crystal  symmetry  system  measured  method  result
brucite Mg(OH)2  P-3m1  -  volume 8.20 Å³/atom (diffraction)  r2SCAN+rVV10  average volume per atom 8 Å³/atom
ZrTiMn2Co2Ga2  P-4m2  2:2 superlattice  -  GGA-PBEsol  formation enthalpy -0.3 eV atom⁻¹
Zr4S7Te  R3m  in the Sn4S7Te lattice  -  GGA-PBEsol  lowest zone-center optical phonon frequency (negative if imaginary) 57.71 cm^-1
La3Pd4  Cmcm  -  -  r²SCAN  average volume per atom 24 Å³/atom
La2FePt3Ge4  P-4m2  -  -  r²SCAN  mean atoms-in-molecules (AIM) basin volume for La 21.1 Å3; mean atoms-in-molecules (AIM) basin volume for Fe 14.3 Å3; mean atoms-in-molecules (AIM) basin volume for Pt 23.3 Å3; mean atoms-in-molecules (AIM) basin volume for Ge 16.6 Å3
double perovskite Ca2MnReO6  P21/c  -  -  r2SCAN+U  EFG tensor eigenvalue Vzz for Ca -2.44 ×10²¹ V/m²; Ca quadrupolar asymmetry parameter ηQ 0.37; absolute value of the nuclear quadrupole coupling constant of calcium 2.41 MHz; highest-frequency Ca NQR line 0.508 MHz; EFG tensor eigenvalue Vzz for Mn 3.11 ×10²¹ V/m²; Mn quadrupolar asymmetry parameter ηQ 0.48
skutterudite iridium triarsenide  -  -  bulk modulus 150 GPa (skutterudite)  RPBE  compression modulus 122 GPa
C7H8KNO3  P21/c  -  -  r2SCAN+rVV10  absolute value of the nuclear quadrupole coupling constant of nitrogen 3.89 MHz; highest-frequency N NQR line 3.22 MHz
Nb2C (niobium hemicarbide)  P-3m1  -  density 7.85 g/cm³ (Mo2C type, x-ray)  GGA-PBEsol  ρ_calc 7.93 g/cm^3; formation energy with respect to competing phases 17 meV atom⁻¹; electronic density of states at the Fermi level N(EF) 0.44 per eV per atom
WSe2(0001) (P63/mmc)/GaN(111)A (F-43m)  -  -  -  r2SCAN+rVV10  work of separation per unit area 0.58 J/m2; d_min (film–substrate) 2.81 Å; interface dipole Δ 0.12 eV
ZrMnPd6  P4/mmm  -  -  r²SCAN  magnetization M 0.0 μB per atom
cubic perovskite SrNbO3  Pm-3m  (100) surface, ending in half a plane of SrO over NbO2  -  r²SCAN  surface energy 1.4 J/m2